CrSbSe3 in Pnma by DFT-HSE06 → calculated least direct gap 1.52 eV, calculated band gap with spin-orbit coupling 1.19 eV [measured: band gap 0.7 eV (polycrystal, resistivity against temperature)]
YAu3Zn2 in P6_3/mmc by DFT-r2SCAN → elastic constant (C11) 172 GPa, elastic constant (C12) 102 GPa, elastic constant (C13) 81.2 GPa, elastic constant (C33) 137 GPa, elastic constant (C44) 24.5 GPa
WSeS in P-3m1 by r2SCAN+D4 → bulk modulus 54 GPa
orthorhombic TiNiSi, +2% [100] uniaxial strain by CHGNet 0.3.0 (machine-learned potential) → energy relative to the unstrained cell 0.917 meV/atom, uniaxial stress, positive in tension 1.261 GPa
CuAlS2 in P-4m2 by DFT-r2SCAN → powder d 6.39 pm/V, largest d with pump and harmonic polarised alike 8.72 pm/V, Miller ratio 0.053 pm/V
Cu3AgTiTe4 in I222, -2.4% biaxial strain in the (001) plane, other dimensions held by GLLB-SC → mean electron mass 0.74 electron masses
AgBiSnS3 in P2_1/m by r2SCAN+rVV10 → highest phonon frequency 281 cm-1, mean phonon frequency 132 cm-1, Debye temperature of the mean phonon frequency 253 K, widest phonon gap 0 cm-1, zero point energy 24.5 meV/atom, isochoric specific heat at 298 K 0.269 J/(g K)
RbInAs2O7 in P-1 by r2SCAN shifted to the HSE06 gap → onset of direct absorption at 1 per μm 5.18 eV, calculated onset above band gap 0.37 eV, onset of direct absorption at 10 per μm 6.05 eV, direct absorption at 589 nm 0.00 per μm, efficiency of an ideal solar cell 0.5 μm thick by direct absorption 0.0 %